First-principles data

[QSGW with the vertex] Mo1 O7 Te1 Zn2 (#4), structure from r2SCAN relaxation: theoretical least direct gap = 6.40 eV
[r2SCANh] O16 Th1 Ti5 Zn4 (#8): theoretical least direct gap = 3.43 eV, theoretical band gap with spin-orbit coupling = 3.20 eV, density = 5.50 g/cm³, energy above competing phases = 177 meV/atom
[HSE06] spinel zinc thioindate: theoretical least direct gap = 2.48 eV, theoretical band gap with spin-orbit coupling = 2.36 eV; vs experiment: band gap 2.4 eV (spinel, 80 K, photoluminescence and resonant Raman); ZnIn2S4 (hexagonal, P63mc): band gap 2.4 eV (powder, UV-vis diffuse reflectance)
[HSE06] C₁₂H₁₂ErNaO₁₂ (#20) (remark: 4f levels left out): theoretical least direct gap = 3.76 eV
[HSE06] Cs1 I2 (#139): theoretical least direct gap = 2.14 eV, theoretical band gap with spin-orbit coupling = 1.96 eV, theoretical least direct gap with spin-orbit coupling = 1.96 eV
[HSE06] Cl5 Li1 Rb2 Sr1 (#36): theoretical least direct gap = 6.48 eV, theoretical band gap with spin-orbit coupling = 6.45 eV
[HSE06] Al2 Hf2 O12 Si1 Sr3 (#142): theoretical least direct gap = 5.81 eV, density = 5.77 g/cm³, energy above competing phases = 24 meV/atom
[r2SCANh] lithium fluoride: theoretical least direct gap = 11.51 eV; vs experiment: band gap 13.7 eV (single crystal, optical absorption)
[HSE06] Au1 Br6 Pd2 (#12): theoretical least direct gap = 1.15 eV, theoretical band gap with spin-orbit coupling = 1.02 eV
[r2SCAN] Ca2ScSbO6 (C2/m): theoretical least direct gap = 4.36 eV, theoretical band gap with spin-orbit coupling = 4.37 eV
[HSE06] Au1 Ir1 O8 S2 (#12): theoretical least direct gap = 3.22 eV, theoretical band gap with spin-orbit coupling = 3.19 eV, theoretical least direct gap with spin-orbit coupling = 3.19 eV
[HSE06] K2 Np1 O6 Tl1 (#225): theoretical least direct gap = 2.62 eV, theoretical band gap with spin-orbit coupling = 2.30 eV, theoretical least direct gap with spin-orbit coupling = 2.30 eV